AgAuS in Cc by HSE06 -> computed energy band gap 1.15 eV
Rb2Te5 in C2/m by evGW0 -> computed energy band gap 1.06 eV
LiMg2AlO4 in Cmmm by HSE06 -> computed energy band gap 7.32 eV
C14 HfAl2 in P63/mmc, (10-10) surface, 4.5 Å film by PBE -> computed energy band gap 0.00 eV
Sc3AgN in Pm-3m by LDA -> computed energy band gap 0.00 eV
CuZrIO6 in P312 by HSE06+D3 -> computed energy band gap 1.38 eV
ZrSiC2 in P63mc, at the lattice parameters of TiSiC2 by PBE+SOC -> computed energy band gap 0.44 eV
KAuTe2 in P4/mbm by HSEsol -> computed energy band gap 1.29 eV
Fe3O4F in Cc by r²SCAN+U -> computed energy band gap 2.32 eV
CdZnGe2O6 in R3 by DD-RSH-CAM with spin-orbit coupling -> computed energy band gap 5.08 eV
Ni5V2O9F3 in P1 by HSE06 -> computed energy band gap 2.28 eV
RbZn4As3 in P4/mmm, +1.6% uniaxial strain along [110] by rev-vdW-DF2 -> computed energy band gap 0.00 eV [experiment: unstrained RbZn4As3 (P4/mmm): band gap = 0.58 eV (polycrystal, Arrhenius fit of intrinsic resistivity above 595 K)]
Ca2CrN3 in P-1 by G0W0 with spin-orbit coupling -> computed energy band gap 1.74 eV
NiAs-type AuSn, at 2 GPa by PBEsol -> computed energy band gap 0.00 eV [experiment: AuSn (B8_1, P63/mmc) at ambient pressure: band gap = 0 eV (a metal, no gap)]
Sc3AlN4 in Pm, (010) biaxial strain, ε = -3% by SCAN -> computed energy band gap 1.21 eV
antifluorite Na2Se, (001) biaxial strain, ε = +2% by PBE+D3(BJ) -> computed energy band gap 1.92 eV
HgGa2Se4 in I-4, at the lattice parameters of HgGa2S4 by WC -> computed energy band gap 1.07 eV [experiment: unstrained HgGa2Se4 (I-4): band gap = 1.95 eV (single crystal, photoelectric measurements)]
Rb2NiP2 in Ibam by HSE06 -> computed energy band gap 0.00 eV
LaNb6Se8 in R-3 by PBE -> computed energy band gap 0.00 eV
TaW3 in Cmmm by r2SCAN -> computed energy band gap 0.00 eV
half-Heusler TiCoSb by r2SCAN -> computed energy band gap 1.19 eV
LiBC in P63/mmc by PBE0@PBE -> computed energy band gap 2.23 eV
LuIr2B in P6222 by PBE -> computed energy band gap 0.00 eV
HfZr3O8 in P-4m2, strained +6.75% in shear between [001] and [110] by PBE -> computed energy band gap 4.13 eV